- C3H4O2N2 (Cc, 88 atoms per cell, 290 K, diffraction): conventional cell volume (measured) 817 Å³
- SrSiPt (P213, Z = 4, single crystal, 293 K, single-crystal X-ray diffraction): conventional cell volume (measured) 274 Å³
- La3NbO7 (Cmcm, Z = 4, diffraction): conventional cell volume (measured) 660 Å³
- SrGe3 (I4/mmm, 32 atoms per cell): conventional cell volume (measured) 730 Å³
- Tl2Se3O9 (P21/c, Z = 4, 120 K, diffraction): conventional cell volume (measured) 853 Å³
- NpN (NaCl type, Fm-3m, 8 atoms per cell): conventional cell volume (measured) 118 Å³
- BH4C3O2 (P-1, Z = 2, 293 K, diffraction): conventional cell volume (measured) 186 Å³
- C9H8N4O2S (P-1, 48 atoms per cell, 120 K, diffraction): conventional cell volume (measured) 494 Å³
- NbCoSn (half-Heusler, F-43m, 12 atoms per cell, ceramic): conventional cell volume (measured) 211 Å³
- Al4C3 (D71, R-3m, hexagonal axes, Z = 3): conventional cell volume (measured) 241 Å³
- CsFeCl4 (Pnma, 24 atoms per cell, diffraction): conventional cell volume (measured) 788 Å³
- MnO2 (P42/mnm, 6 atoms per cell, diffraction): conventional cell volume (measured) 55 Å³
- HfC (fcc, Fm-3m, 8 atoms per cell, pyrolytic deposit): conventional cell volume (measured) 99 Å³
- HfV2Ga4 (I4/mmm, 14 atoms per cell, experimental value quoted from Grin et al.): conventional cell volume (measured) 216 Å³
- La4FeSb2S10 (Pbcm, 68 atoms per cell, 293 K, diffraction): conventional cell volume (measured) 1530 Å³
- Ba(CrAs)2 (I4/mmm, Z = 2, Guinier powder XRD): conventional cell volume (measured) 214 Å³